Calculated properties

Crystal	Symmetry	expt.	Functional	Remark	Result
Ag4Bi3InS8	R-3m	-	HSE06 + spin-orbit coupling	-	σ<sub>a</sub>/τ (undoped, 300 K) 0.42 ×10¹⁸ per Ω m s; σ<sub>a</sub>/τ (undoped, 600 K) 2.1 ×10¹⁸ per Ω m s; σ<sub>a</sub>/τ (undoped, 900 K) 4.7 ×10¹⁸ per Ω m s; intrinsic c-axis conductivity normalised by the relaxation time τ at 300 K 0.33 ×10¹⁸ per Ω m s; intrinsic c-axis conductivity normalised by the relaxation time τ at 600 K 1.7 ×10¹⁸ per Ω m s; intrinsic c-axis conductivity normalised by the relaxation time τ at 900 K 3.9 ×10¹⁸ per Ω m s
Ge2 Sn1 Te2 Ti1	No. 99	-	PBEsol	without LO-TO splitting	ω<sub>max</sub>(Γ) 215 cm-1
zincblende beryllium monoxide	-	BeO (wurtzite, P63mc): band gap = 10.6 eV	HSE06	-	calculated band gap E<sub>g</sub> 8.67 eV
VMnCo<sub>2</sub>	Fm-3m, cubic	-	r2SCAN	-	bulk modulus B<sub>0</sub> 188 GPa